Computed values

ScPd3Ag [Cm] / DFT-PBEsol / mean atomic volume: 15.8 Å^3/atom
ScTiCu2 [Fm-3m] / DFT-r2SCAN / mean atomic volume: 15.7 Å^3/atom
TiSiS [I4/mmm] / DFT-r2SCAN / mean atomic volume: 15.0 Å^3/atom
CsYZn8 [C2/m] / PET-OMat-S (machine-learned potential) / mean atomic volume: 24.8 Å^3/atom
RuO2 [P42/mnm], +1% uniaxial strain along [001] / GFN1-xTB (tight binding) / mean atomic volume: 10.6 Å^3/atom [expt.: unstrained RuO2 (P42/mnm): volume 10.45 Å³/atom (diffraction)]
In2Se3 [Cm] / DFT-r2SCAN / mean atomic volume: 34.4 Å^3/atom [expt.: In2Se3 (R-3m): volume 27.85 Å³/atom (diffraction)]
Cs2Bi2Al2O7 [P-3m1] / DFT-HSE06 / mean atomic volume: 20.4 Å^3/atom
Nb6GaSn [Pm-3] / DFT-r2SCAN / mean atomic volume: 17.9 Å^3/atom
B2 AgCd, at a pressure of 1.5 GPa / DFT-PBE / mean atomic volume: 19.0 Å^3/atom [expt.: AgCd (Pm-3m) at ambient pressure: volume 18.46 Å³/atom (diffraction)]
Sn2SeS [Pmc21] / r2SCAN+rVV10 / mean atomic volume: 25.9 Å^3/atom
Ba3Pb4Te7 [R3] / r2SCAN+rVV10 / mean atomic volume: 38.1 Å^3/atom
MgNb2O6 [P-3] / DFT-r2SCAN / mean atomic volume: 11.7 Å^3/atom [expt.: MgNb2O6 (Pbcn): volume 11.31 Å³/atom (diffraction)]
TiMn6Ga2Ge4 [P6/mmm] / DFT-PBE / mean atomic volume: 14.0 Å^3/atom
CrTiV2O6 [R3] / r2SCAN+rVV10 / mean atomic volume: 9.9 Å^3/atom
monoclinic InSe [C2/m] / rev-vdW-DF2 / mean atomic volume: 26.7 Å^3/atom
Li5Tl2 [R-3m] / DFT-r2SCAN / mean atomic volume: 18.5 Å^3/atom [expt.: volume 18.71 Å³/atom (diffraction)]
LiLaAl2 [Fm-3m] / DFT-r2SCAN / mean atomic volume: 22.7 Å^3/atom
Ca2MgC3N6 [C2/m] / DFT (LDA) / mean atomic volume: 12.5 Å^3/atom
rock salt ZnO [Fm-3m] / DFT (LDA) / mean atomic volume: 9.5 Å^3/atom [expt.: ZnO (P63mc): volume 11.90 Å³/atom (293 K, diffraction)]
Zr4Cu3 [P6/mmm] / DFT-PBE / mean atomic volume: 18.0 Å^3/atom
Cd2SSe [P-4m2] / Stillinger-Weber (force field) / mean atomic volume: 26.2 Å^3/atom
LiRuO3 [P6322] / DFT-r2SCAN / mean atomic volume: 9.0 Å^3/atom
NaSrAlH6 [P3m1] / DFT-r2SCAN / mean atomic volume: 10.7 Å^3/atom
C [Fd-3m], +1.6% uniaxial strain along [001] / MEAM (force field) / mean atomic volume: 5.6 Å^3/atom [expt.: unstrained C (Fd-3m): volume 5.67 Å³/atom (323 K, diffraction)]
half-Heusler TiNiSb / DFT-PBEsol / mean atomic volume: 16.9 Å^3/atom [expt.: volume 16.87 Å³/atom (diffraction)]
Ru2ZrSn [Fm-3m] / DFT-r2SCAN / mean atomic volume: 16.7 Å^3/atom
Sn2Mo3O8 [R3m] / r2SCAN+rVV10 / mean atomic volume: 14.7 Å^3/atom
LaBe2H7 [P41212] / r2SCANh / mean atomic volume: 8.0 Å^3/atom
CaCuAlN2 [P2/m] / r2SCANh / mean atomic volume: 11.7 Å^3/atom
Mn3Ru4AgO12 [Im-3] / PBE+U / mean atomic volume: 10.9 Å^3/atom
Ag, at a pressure of 20 GPa / PBE+D3(BJ) / mean atomic volume: 14.9 Å^3/atom [expt.: Ag (Fm-3m) at ambient pressure: volume 16.87 Å³/atom (diffraction)]
hexagonal diamond Si [P63/mmc] / PET-MAD-S 1.6 (machine-learned potential) / mean atomic volume: 20.2 Å^3/atom [expt.: Si (Fd-3m): volume 20.02 Å³/atom (298 K, diffraction)]